DFT results

Within r2SCAN meta-GGA, Lu₃Ge₂F₁₇ in P1̄ is found to have an electronic permittivity of 2.18, a lowest optical vibration at Γ of 43 cm⁻¹ and a highest vibration at Γ, with the longitudinal shift of 697 cm⁻¹. Within r2SCAN meta-GGA, Na3W2Mo2O13 in I4/mmm is found to have a density of 5.66 g/cm³, an energy above competing phases of 39 meV/atom, a cohesive energy of 5.59 eV/atom and a states at Fermi level of 0.06 per eV per atom. La2CH in R-3m was studied in r2SCAN meta-GGA, where its energy of formation equals -0.40 eV per atom. SrCu₂P₂ in I4/mmm was studied in DFT (PBEsol), where its density of states within about 0.2 eV of the Fermi level equals 0.304 states/eV per atom. Within r2SCAN meta-GGA, Sr₂Ac₂Fe₄O₁₁ in P4/mmm is found to have a volume of 12.8 Å³ per atom. Within r2SCAN meta-GGA, K2Sr2Ir2O9 in P-3m1 is found to have a largest atomic moment of 0.96 μB, a magnetisation of 0.00 T and a lead of parallel spins over the best other order of -147.7 meV per magnetic atom. Ag₂MgF₈ in C2/m was studied in r2SCAN meta-GGA, where its density equals 4.53 g/cm³ and its cohesive energy equals 3.20 eV/atom. Within r2SCAN+D4, B2PSb in R3m (+3% uniaxial strain along [0001], other dimensions held) is found to have a hole mass (harmonic mean over directions) of 0.247 m_e, an energy relative to the unstrained cell of 12.78 meV/atom and a uniaxial stress, positive in tension of 9.104 GPa. Within r2SCAN+rVV10, HfGe₂N₄ in R3̄m (non-spin-polarized) is found to have a calculated least direct gap of 1.60 eV. CdZn₂SSe₂ in I4̄m2 was studied in PBE+D4, where its mean electron mass equals 0.10 electron masses. Within r2SCANh, Ba₂SnTeO₆ in R3̄ is found to have a calculated band gap of 1.52 eV. cadmium aluminum selenide (CdAl₂Se₄) in Fd3̄m was studied in r2SCAN meta-GGA, where its volume equals 22.9 Å³ per atom. In experiments on CdAl2Se4 (I-4), the volume is 25.20 Å³/atom (diffraction). Within r2SCAN+rVV10, Mg4As2S in Fd-3m is found to have a volume of 23.4 Å³ per atom. Within r2SCAN meta-GGA, β-NaFeO2-type lithium iron(III) oxide is found to have a density of 3.60 g/cm³, an energy above competing phases of -90 meV/atom and a cohesive energy of 4.91 eV/atom. When LiFeO2 (cubic, Fm-3m) is measured, the density is 4.368 g/cm³ (single crystal). GaSn₈Ge in I4̄ was studied in PBEsol, Reuss's bound at 300 K, where its Reuss bulk modulus at 300 K by PBEsol equals 42.6 GPa. Within PBE+D3(BJ), a sheet of Cd₂AsBr (180°-twisted bilayer, Cd-on-Br stacking) is found to have a binding energy of the two layers of 0.270 J/m².